{"compound": "C7H10N2O2", "space_group": "#2", "system": "pressure: 6 GPa", "method": "r2SCAN+D3(BJ)", "mean atomic volume [Å^3/atom]": 6.7, "measured": "C7H10N2O2 (P-1) at ambient pressure: volume 8.66 Å³/atom (150 K, diffraction)"}
{"compound": "Na2ZnSiSe4", "space_group": "#82", "method": "LDA", "electron effective mass [mₑ]": 0.20}
{"compound": "Ca3Co5Al2Si5", "space_group": "#107", "method": "r²SCAN", "modulus of rigidity [GPa]": 78, "Young's modulus (Y) [GPa]": 190}
{"compound": "Sr2MgGe2O7", "space_group": "P-421m", "method": "r²SCAN", "max. EO coefficient rij [pm/V]": 0.35, "maximum electro-optic figure of merit n³r [pm/V]": 1.74, "maximum n³r/ε with ε along the applied field [pm/V]": 0.19}